First-principles data

## LaScSi (I4/mmm)
r²SCAN results
nearest neighbours (Sc–Si): 2.90 Å
nearest neighbours (La–Si): 3.23 Å

## Sr3Si2As4 (C2/c)
an optimally tuned hybrid (PBE-based) results
tuned share of exact exchange at short range: 29.1 %
spread of the Wannier function that it's tuned on: 3.52 Å²

## Tl2ZnSnSe4 (I-42m)
r2SCAN+rVV10 results
energy above hull: 0.0 meV/atom
cohesive energy: 3.15 eV/atom
density: 7.04 g/cm³
formation energy with spin-orbit coupling: -0.531 eV/atom

## hexagonal LiPd(10-10)/monoclinic YTaO4(010) junction
r2SCAN+rVV10 results
shortest distance across: 1.90 Å
interface dipole: 0.550 eV

## GaSnIO6 (P312)
GGA-PBEsol results
remark: without LO-TO splitting
highest zone-center phonon: 621 cm⁻¹

## AsBr2Cl4NaRb2 (I4/mmm)
HSE results
lowest optical phonon at the zone centre (negative if imaginary): -47.24 cm⁻¹

## GdMoO6Sr2 (P2_1/c)
r2SCAN+U results
percent change of axes for 1 percent of volume (a): 0.33
percent change of axes for 1 percent of volume (b): 0.33
percent change of axes for 1 percent of volume (c): 0.34

## I3Sc (R-3), +3% biaxial strain in the (0001) plane, other dimensions held
PET-OMat-S+D3(BJ) (machine-learned potential) results
remark: without LO-TO splitting
highest zone-center phonon: 241 cm⁻¹

## BaAs2O6 (C2/c), interstitial H
r2SCAN with HSE06 band edges results
emission width at 300 K (hole capture at charge -1): 0.73 eV

## ZrP2O7 (Pnnm)
HSE results
calculated band gap: 6.11 eV

## ScPtCuSn (F-43m)
r²SCAN results
reflectance (450 nm): 41 %
reflectance (550 nm): 55 %
reflectance (633 nm): 66 %
reflectance (650 nm): 68 %

## Pb3Se4Sr (Pm-3m)
r2SCAN+rVV10 results
magnetic moment: 0.00 μB per atom

## Ba2GaPSn (P2_1/m), at 600 K
r2SCAN+rVV10 results
lattice thermal conductivity (a): 0.70 W/(m K)
lattice thermal conductivity (b): 1.9 W/(m K)
lattice thermal conductivity (c): 0.76 W/(m K)

## Ba3O4P2Se4 (P-1), holes in the valence band
r2SCAN + spin-orbit coupling results
Seebeck coefficient at 300 K (doping 1e+18 per cm³): 517 μV/K
Seebeck coefficient at 300 K (doping 1e+19 per cm³): 319 μV/K
Seebeck coefficient at 300 K (doping 1e+20 per cm³): 125 μV/K
Seebeck coefficient at 300 K (doping 1e+21 per cm³): 27 μV/K

## half-Heusler CoSbZr (F-43m)
LAK results
lattice constant a: 6.155 Å
experiment: a = 6.068 Å (MgAgAs type (half-Heusler))

## MgNbPd4 (C2/m)
r²SCAN results
elastic constant (C44): 74.2 GPa
elastic constant (C55): 53.4 GPa
elastic constant (C66): 44.2 GPa
elastic constant (C15): -18.1 GPa
elastic constant (C25): -16.0 GPa
elastic constant (C35): 34.0 GPa

## AsCu3S4 (P-43m), nitrogen substituting for sulfur, 1 in 16
DFT-LDA results
remark: doubtful: it includes the strain energy of another functional's geometry
substitution energy: 1.41 eV

## As5BGa4 (I-4m2)
GGA-PBEsol results
volume: 20.6 Å³ per atom

## Sn–In–Al–O glass (17.9 at.% Sn, 10.6 at.% In, 8 at.% Al and 63.6 at.% O)
r2SCAN with HSE06's shift results
remark: a learned potential made the glass
refractive index at 633 nm: 2.011

## B4Cu3O11Pb2 (P2/c)
r2SCAN+U results
volume: 11.8 Å³ per atom
experiment: volume = 11.62 Å³/atom (153 K, diffraction)

## AgYZn (C2/m)
r²SCAN results
remark: metallic, and in good metals electrons carry most of the heat
bulk over shear modulus: 3.52
longitudinal sound speed: 3.89 km/s
transverse sound speed: 1.77 km/s
mean sound speed: 1.99 km/s
Debye temperature: 216 K
minimum lattice thermal conductivity: 0.55 W/(m K)

## Fe4Ni3V (Immm)
r²SCAN results
magnetisation: 1.37 T
spin polarisation at Fermi level: -30 %

## HHfN2Zr2 (P-3m1)
r2SCAN+rVV10 results
elongation of the equilibrium shape: 1
flatness of the equilibrium shape: 1.225
share of the equilibrium shape on its main form of face: 46 %
mean surface energy of the equilibrium shape: 1.88 J/m²
formation energy of a 5 nm particle: -1.321 eV per atom
sphericity of the equilibrium shape: 0.88

## Al2Fe3Si3 (P-1)
r²SCAN results
energy above hull: 0.0 meV/atom
cohesive energy: 4.69 eV/atom
density: 5.31 g/cm³